First-principles data

Crystal & Space group & System & Functional & Remark & Result & experimental value \\
\hline
Rb2HgSnTe4 & I-42m & - & r2SCAN+rVV10 & - & highest phonon frequency ω$_{max}$ 196 1/cm; highest LO phonon frequency at Γ 196 1/cm; ⟨ω$_{ph}$⟩ 86 1/cm; Debye temperature from the first moment of the phonon density of states 166 K; widest phononic band gap 41 1/cm; zero-point energy 16.1 meV atom⁻¹ & - \\
Mg3N2 & Ia-3 & - & r2SCAN & - & specific heat capacity at 300 K 0.930 J/(g K) & - \\
Ru$_{4}$AgGa$_{5}$ & P4/mmm & - & r2SCAN & - & resistivity × MFP, worst axis 27.7 ×10⁻¹⁶ Ω m² & - \\
aluminum arsenide (AlAs) & - & - & diffusion Monte Carlo on cohesion (with LDA's fixed nodes, against r2SCAN) & - & ΔE$_{coh}$ (DMC − DFT) -0.01 eV per atom & - \\
InCrTeO$_{6}$ & P$\bar{3}$1c & - & r2SCAN+U & - & √⟨u_c²⟩ of In at 298 K 0.059 angstrom; root-mean-square displacement of indium perpendicular to the c axis at 298 K 0.062 angstrom; √⟨u_c²⟩ of Cr at 298 K 0.065 angstrom; root-mean-square displacement of chromium perpendicular to the c axis at 298 K 0.052 angstrom; √⟨u_c²⟩ of Te at 298 K 0.056 angstrom; root-mean-square displacement of tellurium perpendicular to the c axis at 298 K 0.048 angstrom & - \\
Nb$_{2}$RhTe$_{6}$ & C2/m & - & r2SCAN+rVV10 & - & ratio of absorption cross-section to particle volume for a small sphere suspended in water at wavelengths of 400 to 700 nm 13 μm²/μm³; ratio of absorption cross-section to particle volume for a small sphere suspended in water at wavelengths of 700 to 1350 nm 7.8 μm²/μm³ & - \\
K$_{2}$Mg$_{2}$AsP & P4mm & - & r2SCAN+rVV10 & - & energy above the convex hull 2 meV atom⁻¹; cohesive energy (E$_{coh}$) 2.85 eV per atom; volumetric mass density 2.53 g cm⁻³ & - \\
C22H24N2O6S & P1 & - & r2SCAN+rVV10 & - & shortest C–H bond length 1.08 angstrom; shortest C–O bond length 1.22 angstrom; shortest O–N bond length 1.22 angstrom; NN C–C separation 1.33 angstrom; shortest O–S bond length 1.44 angstrom; shortest C–N bond length 1.46 angstrom & - \\
BaIrNiZn & R3m & - & r2SCAN & - & DOS within ~0.2 eV of E$_{F}$ 0.527 states/eV per atom; Fermi velocity averaged over the Fermi surface 3.923 10⁵ m/s; direction-averaged Drude plasma frequency 3.325 eV; ħω_p,ab 3.792 eV; intraband plasma frequency ω$_{p}$ (E ∥ c) 2.096 eV; directionally averaged resistivity–mean free path product 18.49 10⁻¹⁶ Ω m² & - \\
C$_{14}$H$_{6}$Cl$_{2}$CuN$_{2}$O$_{8}$ & P$\bar{1}$ & - & r2SCAN+rVV10 & - & elastic tensor component C$_{44}$ 2.2 GPa; elastic tensor component C$_{55}$ 3.8 GPa; elastic tensor component C$_{66}$ 10.9 GPa; elastic tensor component C$_{14}$ 1.2 GPa; elastic tensor component C$_{15}$ 1.5 GPa; elastic tensor component C$_{16}$ -1.6 GPa & - \\
rock-salt TaC & Fm-3m & -1.5% biaxial strain in the (110) plane & HSE06 & - & volume per atom 10.8 Å^3/atom & unstrained TaC (Fm-3m): volume = 11.04 Å³/atom (diffraction) \\
C$_{11}$H$_{10}$N$_{2}$O & Cc & - & r2SCAN+rVV10 & - & elastic tensor component C$_{11}$ 37.4 GPa; elastic tensor component C$_{12}$ 10.0 GPa; elastic tensor component C$_{13}$ 6.6 GPa; elastic tensor component C$_{22}$ 27.2 GPa; elastic tensor component C$_{23}$ 5.0 GPa; elastic tensor component C$_{33}$ 21.0 GPa & - \\
magnesium oxide (MgO) & - & Sc–Sc complex ($\mathrm{Sc_{Mg}}$–$\mathrm{Sc_{Mg}}$) & r2SCAN & - & E$_{b}$ for $\mathrm{Sc_{Mg}}$[+1] + $\mathrm{Sc_{Mg}}$[+1] → ($\mathrm{Sc_{Mg}}$-$\mathrm{Sc_{Mg}}$)[+2] (energy cost of separating the pair) -0.49 eV; E$_{b}$ for $\mathrm{Sc_{Mg}}$[0] + $\mathrm{Sc_{Mg}}$[+1] → ($\mathrm{Sc_{Mg}}$-$\mathrm{Sc_{Mg}}$)[+1] (energy cost of separating the pair) 0.84 eV; E$_{b}$ for $\mathrm{Sc_{Mg}}$[0] + $\mathrm{Sc_{Mg}}$[0] → ($\mathrm{Sc_{Mg}}$-$\mathrm{Sc_{Mg}}$)[0] (energy cost of separating the pair) 1.25 eV & - \\
CaBi$_{2}$NbO$_{6}$ & R3 & - & LDA & doubtful: it includes the strain energy of another functional's geometry & formation enthalpy -2.29 eV per atom & - \\
wurtzite AlP & P63mc & +2% biaxial strain in the (0001) plane & DSH & - & calculated min. direct gap 2.892 eV & unstrained AlP (F-43m): smallest direct gap = 3.62 eV \\
Gd$_{5}$Lu$_{3}$O$_{12}$ & I2$_{1}$2$_{1}$2$_{1}$ & - & r2SCAN & - & magnetization M 0.35 μ_B/atom & - \\